Compound; Symmetry; System; Method; Electronic heat capacity coefficient γ [mJ/(mol K²)]; observed
MgSc2Ru; P4/mmm; constrained to the MgSc2Zr lattice; PBEsol+DMFT; 5.004; -
Sr2NiPt3SiGe3; P-4m2; -; PBEsol+DMFT; 13.17; -
La4Ni8AgPtSb6; I-42m; -; PBEsol+DMFT; 36.22; -
Ir5Pd; P4/mmm; -; PBEsol+DMFT; 14.610; -
V2Sn3S7Se3; P3m1; -; PBEsol+DMFT; 106.28; -
cubic perovskite SrNbO3; Pm-3m; +0.8% equibiaxial strain in (111); PBEsol+DMFT; 4.260; -
MgCoAs; Pnma; -; PBEsol+DMFT; 7.665; -
AuPd2Sn; P4/mmm; -; PBEsol+DMFT; 5.336; -
BaTiAs2; P6_3/mmc; -; PBEsol+DMFT; 2.288; -
CMo2; P-3m1; -; PBEsol+DMFT; 3.576; CMo2 (Pbcn): Sommerfeld coefficient 5.61 mJ/(mol K²) (at a low temperature, from the heat capacity, on a polycrystal)
CrB4; Immm; +1.6% biaxial strain in the (001) plane, other dimensions held; PBEsol+DMFT; 1.675; -
FeCu2Al4; R-3m; (0001) surface, 13.2 Å film; PBEsol+DMFT; 13.909; -
CoNi4Cu3; P2/m; -1% equibiaxial strain in (001); PBEsol+DMFT; 102.00; -
Ba2RuCuN; P4/mmm; -; PBEsol+DMFT; 5.385; -
B11 TiAg; -; under +3.6% shear between [100] and [001]; PBEsol+DMFT; 2.100; -
WIrCoCu; F-43m; at 4 GPa; PBEsol+DMFT; 19.528; -
MgLuNi2P2; P-3m1; -; PBEsol+DMFT; 5.010; -
NiPt3Pd8Tl4; I4/mmm; -; PBEsol+DMFT; 32.85; -
Ti2AgAl3; Cmmm; +0.75% equibiaxial strain in (010); PBEsol+DMFT; 8.676; -
TiWAl10; P312; +1% equibiaxial strain in (0001); PBEsol+DMFT; 17.75; -
VAu; P4/nmm; on the lattice of TiAu; PBEsol+DMFT; 22.98; -
corundum-type V2O3; R-3c; +2.4% [0001] uniaxial strain; PBEsol+DMFT; 74.60; -
V4GaAlN2; P-6m2; -; PBEsol+DMFT; 16.936; -
Fe3AlSn2; P6/mmm; -; PBEsol+DMFT; 158.16; -
Ir2PtNi; I-4m2; -; PBEsol+DMFT; 15.104; -
ZrNiGe; P4/nmm; -; PBEsol+DMFT; 5.076; -
ZrPdAg; I4mm; -; PBEsol+DMFT; 3.300; -
Ta3Nb2Fe; Cmmm; -; PBEsol+DMFT; 15.972; -
Y3Pt2Ni3; P-62m; -; PBEsol+DMFT; 8.912; -
ZrRhGa; P-62m; -; PBEsol+DMFT; 5.046; -
Ti3CoS6; R-3; -; PBEsol+DMFT; 46.75; Co0.3333TiS2 (alloy): Sommerfeld coefficient 30 mJ/(mol K²)
VPt3; Pm-3m; -; PBEsol+DMFT; 41.36; -